DFT results

osmium disilicide (OsSi$_2$) [Cmce], temperature: 900, bands: hse06, carriers: electrons, doping: 19
functional: r²SCAN's bands fitted to HSE06's (with spin-orbit coupling)
band gap of the bands used, in HSE06 with spin-orbit coupling: 1.39 eV

As$_2$Se$_2$S [C2/m], n-type carriers
functional: r²SCAN + spin-orbit coupling
remark: The undoped crystal's own electrons and holes change the coefficient by 10 μV/K or more up to 10¹⁸ per cm³ at 900 K, and the second set's often at heavier doping and lower temperature too. Those values hang on the gap, and on giving electrons and holes the same relaxation time. r2SCAN usually makes a gap too narrow. HSE06 gives these bands a gap of 1.08 eV
highest power factor over relaxation time (300 K): 8.5 ×10¹⁰ W/(m K² s)
highest power factor over relaxation time (600 K): 23 ×10¹⁰ W/(m K² s)
highest power factor over relaxation time (900 K): 42 ×10¹⁰ W/(m K² s)

Cs$_3$Fe$_2$Br$_9$ [P6$_3$/mmc]
functional: r²SCAN+U+rVV10
isochoric specific heat at 298 K: 0.277 J/(g K)

C18H14BrN3O2S [P-1]
functional: r²SCAN+rVV10
mean Bader basin volume (C): 10.1 Å³
mean Bader basin volume (H): 6.4 Å³
mean Bader basin volume (O): 14.8 Å³
mean Bader basin volume (N): 13.9 Å³
mean Bader basin volume (S): 23.4 Å³
mean Bader basin volume (Br): 40.3 Å³

PdCu$_4$Au$_5$ [P4/mmm]
functional: r²SCAN
nearest neighbours (Cu–Au): 2.66 Å
nearest neighbours (Pd–Au): 2.82 Å

MnFeCo2Pd6 [P21/m]
functional: r²SCAN
net moment: 1.34 μB/atom

KNa2BiBr6 [R3], +1.6% biaxial strain in the (0001) plane
functional: r²SCAN
lowest optical phonon at the zone centre (negative if imaginary): 44.79 cm⁻¹

ThGe [Fm-3m]
functional: r²SCAN
elastic constant (C11): 209 GPa
elastic constant (C12): 31.8 GPa
elastic constant (C44): 31.3 GPa

Mg$_3$HgSe$_4$ [Pmn2$_1$]
functional: r²SCAN+rVV10
elastic constant (C44): 13.5 GPa
elastic constant (C55): 13.4 GPa
elastic constant (C66): 14.7 GPa

MgBeSnPbAs$_4$ [P1]
functional: GGA-PBEsol
energy relative to the I-4 order: -5.933 meV/atom

Cs$_2$CaH$_4$ [I4/mmm]
functional: r²SCAN
highest polar longitudinal frequency: 1104 cm-1

B20 manganese monogermanide
functional: r²SCAN, Reuss's bound at 300 K
Reuss bulk modulus at 300 K by r2SCAN: 64.5 GPa
measured: bulk modulus = 106 GPa (cubic B20, powder, neutron diffraction under pressure)